First-principles data

| formula | space group | case | method | remark | result | observed |
|---|---|---|---|---|---|---|
| iron platinum oxide (FePtO₂) | R-3m | - | r2SCAN+U | - | nearest neighbours (Fe–O) 2.01 Å; nearest neighbours (Pt–O) 2.01 Å | - |
| GaAsO₄ | Cmmm | fixed AlAsO₄ cell | BLYP | - | mean electronic relative permittivity 4.093; long-wavelength refractive index (mean over directions) 2.023 | - |
| alpha-GaN | - | nearest-neighbor B_Ga–F_N pair | DFT-HSE06 | - | binding energy (positive if they attract) (Fermi level at the valence band's top) 1.15 eV; binding energy (positive if they attract) (Fermi level at mid-gap) 1.20 eV; binding energy (positive if they attract) (Fermi level at the conduction band's bottom) 1.17 eV; binding energy (positive if they attract) (between neutral defects) 1.17 eV | - |
| thallium cerium chloride (Tl₃CeCl₇) | Cm | - | r2SCAN+rVV10 | - | energy above hull 34 meV/atom; cohesive energy 3.59 eV/atom; density 5.13 g/cm³; formation energy with spin-orbit coupling -1.672 eV/atom | - |
| indium vanadium oxide (In₃VO₆) | R-3 | - | DFT-HSE06 | - | computed least direct gap 1.76 eV; density 6.62 g/cm³; energy above competing phases 27 meV/atom | - |
| LaNi₃Zn₂ intermetallic | P6/mmm | - | DFT-r2SCAN | - | shear modulus 49.5 GPa; Young's modulus 131 GPa; Poisson ratio 0.32; density 8.09 g/cm³; hydrostatic bulk modulus 121 GPa; universal anisotropy index 0.08 | - |
| NdBi<sub>2</sub>O<sub>4</sub>I | P4/mmm | Co incorporated on the Nd sublattice | r2SCAN with HSE06 band edges | further charges may be stable | emission width at 300 K (electron capture at charge 0) 0.51 eV | - |
| ordered Sc₀.₅Al₀.₅N | Pmc2₁ | Al_N, 2a site at (0, 0.18, 0.56) | r2SCAN with HSE06 band edges | further charges may be stable | zero phonon line (hole capture at charge +2) 2.37 eV; relaxation energy (hole capture at charge +2) 0.62 eV; mean phonon energy (hole capture at charge +2) 64 meV; lower bound on the Huang Rhys factor (hole capture at charge +2) 9.6; classical barrier to nonradiative capture (hole capture at charge +2) 1.24 eV; emission peak if radiative (hole capture at charge +2) 1.75 eV | - |
| rubidium copper gold carbide (Rb₂CuAuC₄) | P4/mmm | 1/1 SL | PET-MAD-S 1.6 (machine-learned potential) | - | formation energy 0.13 eV/atom | - |
| Ta₃Ru₂ intermetallic | P4/nmm | - | DFT-r2SCAN | - | formation energy -0.35 eV/atom | - |
| gadolinium sulfide (Gd₃S₄) | I-43d | - | DFT-r2SCAN | - | density 6.72 g/cm³ | - |
| Sn4S3Se | Amm2 | at 1.5 GPa | DFT-HSE06 | - | computed smallest direct gap 0.928 eV | SnS0.75Se0.25 (alloy, orthorhombic, Pnma): smallest direct gap = 1.2 eV (film, UV-Vis transmission) |
| TiV₈Mo₃ intermetallic | P3m1 | Pb_Mo (next to 3 Mo, 1 Ti and 12 V), 1 in every 9 substituted | DFT-HSE06 | - | substitution energy 1.35 eV | - |
| Rb2NaNpO4 | P2/m | - | r2SCAN+U | - | formation energy -2.43 eV/atom | - |
| Pt₃SeS₃Te₂ | P3m1 | +2.4% biaxial strain in (0001), no Poisson relaxation | DFT (LDA) | - | computed band gap 0.00 eV | - |
| yttrium copper silicide (Y₂CuSi₃) | Imm2 | - | DFT-r2SCAN | - | reflectance (450 nm) 48 %; reflectance (550 nm) 48 %; reflectance (633 nm) 49 %; reflectance (650 nm) 50 % | - |
| Y5HfAs6 | C2/m | - | DFT-r2SCAN | - | states at Fermi level with spin-orbit coupling 0.17 per eV per atom | - |
| YOF | Pnma | - | DFT-r2SCAN | - | strongest infrared line 389 cm-1; strongest infrared line's intensity 604 km/mol; total infrared intensity 1740 km/mol; highest polar longitudinal frequency 635 cm-1 | - |
| copper silicide (CuSi) | Immm | - | DFT-r2SCAN | - | field gradient Vzz (Cu) -2.15 ×10²¹ V/m²; field gradient's asymmetry (Cu) 0.12; quadrupole coupling size (Cu) 11.5 MHz; highest NQR line (Cu) 5.74 MHz; field gradient Vzz (Si) 0.60 ×10²¹ V/m²; field gradient's asymmetry (Si) 0.23 | - |
| SrZnOTe | P6₃mc | - | DFT-r2SCAN | signs depend on the cell's orientation | ions' part of the Pockels coefficient (r33) 1.47 pm/V; ions' part of the Pockels coefficient (r51) 0.81 pm/V; ions' part of the Pockels coefficient (r13) 0.41 pm/V | - |
| Si2S3Se | P-1 | P-1 order with 50% unlike pairs | DFT (LDA) | - | hole mass (harmonic mean over directions) 1.648 m_e | - |
| strontium nickel copper arsenide (Sr₃Ni₂Cu₂As₄) | P-3m1 | - | DFT-r2SCAN | - | electrons per atom (filled shells, Ni 3d) 8.9; band centre from the Fermi level (filled shells, Ni 3d) -1.92 eV; electrons per atom (filled shells, Cu 3d) 9.8; band centre from the Fermi level (filled shells, Cu 3d) -3.16 eV; electrons per atom (filled shells, As 4s) 1.7; band centre from the Fermi level (filled shells, As 4s) -11.21 eV | - |
| strontium copper hafnium sulfide (Sr₂CuHfS₅) | Cmc2₁ | - | DFT-r2SCAN | - | states at the Fermi level 0.33 per eV per atom | - |
| strontium rhodium copper antimonide (Sr₂Rh₄CuSb₃) | P-4m2 | - | DFT-r2SCAN | - | nearest neighbours (Rh–Cu) 2.58 Å; nearest neighbours (Rh–Sb) 2.58 Å; nearest neighbours (Sr–Rh) 3.35 Å | - |